DFT results

Task: estimate the DFT-r2SCAN result for RbFeAs [P4/nmm].
Answer: maximum atomic magnetic moment μ_max 3.01 μB, saturation magnetic polarisation Js 0.00 T, absolute spin polarisation at the Fermi level 0.0 % and energy by which FM order is favored over the best competing order -270.2 meV per magnetic atom

Q: What does DFT-r2SCAN give for Nb5 Se2 [I4/mmm, no. 139]?
A: The density is 7.61 g/cm^3, the energy relative to competing phases is 9 meV/atom, the cohesive energy (E_coh) is 5.84 eV atom⁻¹ and the electronic DOS g(EF) is 0.67 per eV per atom.

Q: What does DFT-r2SCAN give for RhTe [R-3m]?
A: The calculated bandgap is 0.00 eV.

Task: estimate the DFT-r2SCAN result for Cs1 Na1 P4 Pd4 [P4/mmm, no. 123].
Answer: density 5.79 g/cm^3, energy relative to competing phases 81 meV/atom, cohesive energy (E_coh) 3.68 eV atom⁻¹ and electronic DOS g(EF) 0.51 per eV per atom

Task: estimate the MACE-MPA-0 (machine-learned potential) result for B2 PdCu [Pm-3m] (-2% uniaxial strain along [110]).
Answer: frequency of the lowest Γ-point optical mode (negative values denote imaginary frequencies) 190.3 cm⁻¹

Task: estimate the DFT-HSE06 result for Be1 Te2 Zn1 [Pmn2_1, no. 31].
Answer: cell volume per atom 25.5 Å³ per atom

Q: What does PET-OMAD-S (machine-learned potential) give for RuCuNb2 [P4/mmm]?
A: The frequency of the lowest Γ-point optical mode (negative values denote imaginary frequencies) is 130.0 cm⁻¹.

Q: What does DFT-r2SCAN give for Cs3 In1 Sn4 [Cmcm, no. 63]?
A: The density is 4.15 g/cm^3, the energy relative to competing phases is 38 meV/atom and the cohesive energy (E_coh) is 2.50 eV atom⁻¹.

Q: What does r2SCAN+rVV10 give for F1 H5 O2 [C2, no. 5]?
A: The cell volume per atom is 8.2 Å³ per atom.

Task: estimate the G0W0 with the Bethe-Salpeter equation (from r2SCAN) result for Ca2 Mg1 O7 Si2 [P2_1/c, no. 14].
Answer: calculated Eg^opt (G0W0+BSE) 7.21 eV, G0W0-BSE energy of the first direct exciton 7.21 eV and calculated exciton binding energy included in the optical gap 0.71 eV
Experiment gives Ca2 Mg1 O7 Si2 (P-421m) an optical gap of 7.0 eV (roughly, between 10 K and room temperature, from the excitation spectra of Eu²⁺).

Q: What does PET-OMAD-S+D3(BJ) (machine-learned potential) give for a two-dimensional crystal of 1T-SnSSe (N = 3 layers)?
A: The cleavage energy Ecl is 0.58 J/m^2.

Task: estimate the DFT-PBEsol result for Nb2 Ta1 W1 [F-43m, no. 216].
Answer: formation enthalpy -0.04 eV atom⁻¹

Q: What does DFT-PBEsol give for ordered Ga0.25Al0.75N [P3m1, no. 156]?
A: The unit cell dimension a is 3.130 Å, the cell length c is 10.08 Å, the density is 4.013 g/cm^3, the ⟨dNN⟩ is 1.902 Å, the shortest bond length from Al to its first coordination sphere is 1.897 Å and the largest Al–ligand distance in the first coordination shell is 1.901 Å.

Task: estimate the DFT-r2SCAN result for PbHfO3 [R3c].
Answer: G-modulus 66 GPa and Young's modulus 161 GPa

Q: What does a test of r2SCAN+U's magnetic order (no splitting calculated) give for F1 Fe4 O9 P1 Si1 [Cc, no. 9]?
A: The average altermagnetic splitting ⟨ΔE⟩ from HSE06 is 0.000 eV.

Q: What does HSE06, on the structure from r2SCAN+rVV10, of the electrons alone, at long wavelengths give for LiBaF3 [Pm-3m]?
A: The HSE06 refractive index is 1.567 and the HSE06 birefringence is 0.000.
Experiment gives it a refractive index of 1.544 (powder, at 589 nm, grain immersion).